Simulation summary

Calculations on the (0001) surface of Li4MgGe [P6/mmm] with DFT (r2SCAN) yield a surface formation energy of 0.78 J m-2.
With DFT (r2SCAN), we obtain for NbWRh<sub>6</sub> [P-6m2] a shear modulus of elasticity of 146 GPa, a modulus of elasticity in tension of 376 GPa, a lateral contraction ratio ν of 0.29, a D<sub>calc</sub> of 13 g/cm^3, a bulk modulus B of 294 GPa and a universal anisotropy factor A<sub>U</sub> of 0.10.
Calculations on Ba<sub>5</sub>Bi<sub>2</sub>O<sub>10</sub> [Cc] with DFT (r2SCAN) yield a hole effective mass at 9° from [10−1] of 23 mₑ.
With r2SCAN+U, we obtain for layered perovskite Sr<sub>2</sub>VO<sub>4</sub> a bulk modulus K of 131 GPa. Experiment gives it a bulk modulus of 135 GPa (powder, Vinet fit).
Calculations on Co on Si's site in amorphous SiO2 (mean over sites) with hybrid DFT (HSE06) (remark: this method missed its lab check; a learned potential made the glass; HSE06 spreads holes too much in silica) yield a vertical charge transition level above the VBM, charge +1 to 0 of 1.60 eV, an E<sub>CBM</sub> − ε<sub>vert</sub>(+1→0) of 5.89 eV, a vertical charge transition level above the VBM, charge 0 to -1 of 3.70 eV, an E<sub>CBM</sub> − ε<sub>vert</sub>(0→-1) of 3.79 eV, a vertical charge transition level above the VBM, charge -1 to 0 of 1.70 eV and an E<sub>CBM</sub> − ε<sub>vert</sub>(-1→0) of 5.80 eV.
Calculations on KLiRbIrH<sub>6</sub> [F-43m] with DFT (LDA) yield a lowest zone-center optical phonon frequency (negative if imaginary) of -364.6 cm-1, an orientationally averaged electronic relative permittivity ε<sub>r</sub>,∞ of 3.837, an orientationally averaged refractive index in the long-wavelength limit of 1.959 and a birefringence n<sub>∥</sub> − n<sub>⊥</sub> relative to the optic axis of 0.000.
With DFT (r2SCAN), we obtain for HfTaN [P4/nmm] a g(E<sub>F</sub>) of 0.44 per eV per atom.
Calculations on NaFeSe<sub>2</sub> [I-4m2] with DFT-PBEsol (remark: not the ground state) yield a net magnetization of 0.40 Bohr magnetons per atom.
With DFT (r2SCAN), we obtain for TiCuGaGe [P4/nmm] an imaginary part of the interband dielectric function at 3 eV of 16 and an imaginary part of the interband dielectric function at 5 eV of 9.2.
With r2SCAN with HSE06 band edges, we obtain for substitutional lithium on the zinc site in Cd<sub>3</sub>ZnS<sub>4</sub> [P-43m] an unpaired electron count at charge +1 of 0.00, an unpaired electron count at charge 0 of 1 and an unpaired electron count at charge -1 of 0.00.
Calculations on N on O's site in Hf3GeO8 [P-43m] (site 4e at 0.2 0.2 0.2) with r2SCAN with HSE06 band edges (remark: further charges may be stable) yield a ZPL (e⁻ capture at q = 0) of 4.48 eV, a relaxation energy E<sub>rel</sub> (electron capture, initial charge 0) of 1.17 eV, a mean phonon energy ħω for electron capture at q = 0 of 56 meV, a Huang–Rhys factor S (lower bound, electron capture, q = 0) of 20.9 and an E<sub>em</sub> (radiative e⁻ capture, initial charge 0) of 3.32 eV.
Calculations on KAgMgCl<sub>6</sub> [C2] with r2SCAN+rVV10 yield an electric field gradient V<sub>zz</sub> at Mg of -1.54 ×10²¹ V/m², an EFG asymmetry parameter η at the Mg site of 0.83, a magnitude of C<sub>Q</sub>(Mg) of 7.39 MHz and a highest Mg NQR frequency of 2.01 MHz.